{"formula": "Li2Cd2AsI3", "sg": "P-4m2", "xc": "r2SCAN+rVV10", "atomic volume [Å³ per atom]": 33}
{"formula": "TiV2Mo", "sg": "F-43m", "xc": "DFT (PBE)", "atomic volume [Å³ per atom]": 15}
{"formula": "BaHg2Pb2", "sg": "I4/mmm", "xc": "DFT (r2SCAN)", "atomic volume [Å³ per atom]": 32}
{"formula": "AuCd", "sg": "P63/mmc", "experiment": "AuCd (Pm-3m): volume 18.30 Å³/atom (diffraction)", "xc": "DFT (PBEsol)", "atomic volume [Å³ per atom]": 22}
{"formula": "Sm2(O2)3", "sg": "R-3c", "xc": "DFT (r2SCAN)", "atomic volume [Å³ per atom]": 12}
{"formula": "IrPS", "sg": "Pmn21", "xc": "DFT (r2SCAN)", "atomic volume [Å³ per atom]": 16}
{"formula": "HoPd2Pb", "sg": "P63/mmc", "xc": "DFT (r2SCAN)", "atomic volume [Å³ per atom]": 20}
{"formula": "BaCd2Ge2", "sg": "I4/mmm", "experiment": "volume 25.03 Å³/atom (298 K, diffraction)", "xc": "DFT (r2SCAN)", "atomic volume [Å³ per atom]": 25}
{"formula": "Rb2NaCrF5", "sg": "I4/mmm", "xc": "r2SCAN+U+rVV10", "atomic volume [Å³ per atom]": 16}
{"formula": "BaAu2H", "sg": "P-6m2", "xc": "DFT (r2SCAN)", "atomic volume [Å³ per atom]": 22}
{"formula": "ScZr2Br2Cl5", "sg": "P1", "xc": "r2SCAN+rVV10", "atomic volume [Å³ per atom]": 26}
{"formula": "RbKTe3", "sg": "Pmmn", "xc": "DFT (r2SCAN)", "atomic volume [Å³ per atom]": 39}
{"formula": "KTi2F7", "sg": "C2/c", "xc": "r2SCAN+U", "atomic volume [Å³ per atom]": 16}
{"formula": "LiCdSb", "sg": "F-43m", "xc": "r2SCAN+rVV10", "atomic volume [Å³ per atom]": 24}
{"formula": "Mg5Al4Pb3C4", "sg": "R-3m", "case": "nonmagnetic calculation", "xc": "r2SCAN+rVV10", "atomic volume [Å³ per atom]": 16}
{"formula": "SmTaON2 (samarium tantalum oxynitride)", "sg": "P212121", "xc": "DFT (PBE)", "atomic volume [Å³ per atom]": 13}
{"formula": "ZrTe2Se", "sg": "P21/m", "xc": "r2SCAN+rVV10", "atomic volume [Å³ per atom]": 28}
{"formula": "Cs10Cu2Te2Se5", "sg": "Cm", "xc": "DFT (PBE)", "atomic volume [Å³ per atom]": 52}
{"formula": "fluorite-type LaH2", "sg": "Fm-3m", "case": "+1% biaxial strain in the (001) plane", "experiment": "unstrained LaH2 (Fm-3m): volume 15.09 Å³/atom (diffraction)", "xc": "DFT (PBE)", "atomic volume [Å³ per atom]": 15}
{"formula": "YNiSi", "sg": "Pnma", "xc": "DFT (PBE)", "atomic volume [Å³ per atom]": 17}
{"formula": "Bi3IrBr2", "sg": "Cmcm", "xc": "DFT (PBE)", "atomic volume [Å³ per atom]": 33}
{"formula": "Ni3B4", "sg": "Immm", "xc": "DFT (r2SCAN)", "atomic volume [Å³ per atom]": 8}
{"formula": "rocksalt potassium chloride", "experiment": "volume 31.15 Å³/atom (diffraction)", "xc": "PET-OMAD-S (machine-learned potential)", "atomic volume [Å³ per atom]": 30}
{"formula": "Zn2STe", "sg": "R3m", "case": "under uniaxial strain of -1.5% in the [0001] direction", "xc": "Stillinger-Weber (force field)", "atomic volume [Å³ per atom]": 24}
{"formula": "CoAsO4", "sg": "Pmn21", "xc": "r2SCAN+U", "atomic volume [Å³ per atom]": 11}
{"formula": "Lu(BrO3)(OH)2", "sg": "P1", "xc": "r2SCAN+rVV10", "atomic volume [Å³ per atom]": 11}
{"formula": "InGa2AlP4", "sg": "I-42m", "xc": "PET-OMAD-S (machine-learned potential)", "atomic volume [Å³ per atom]": 21}
{"formula": "ε-Ti2N", "sg": "P42/mnm", "case": "+1.6% uniaxial strain along [110]", "experiment": "unstrained Ti2N (P42/mnm): volume 12.37 Å³/atom (diffraction)", "xc": "DFT (r2SCAN)", "atomic volume [Å³ per atom]": 12}
{"formula": "NaCl-type barium sulphide", "experiment": "volume 32.58 Å³/atom (diffraction)", "xc": "DFT (PBE)", "atomic volume [Å³ per atom]": 33}
{"formula": "PdCuSnSb", "sg": "P3m1", "xc": "DFT (r2SCAN)", "atomic volume [Å³ per atom]": 20}
{"formula": "KBaNiGa", "sg": "Cmcm", "xc": "DFT (r2SCAN)", "atomic volume [Å³ per atom]": 40}
{"formula": "AcBr3 (actinium tribromide)", "sg": "P63/m", "experiment": "volume 33.06 Å³/atom (diffraction)", "xc": "r2SCAN+rVV10", "atomic volume [Å³ per atom]": 33}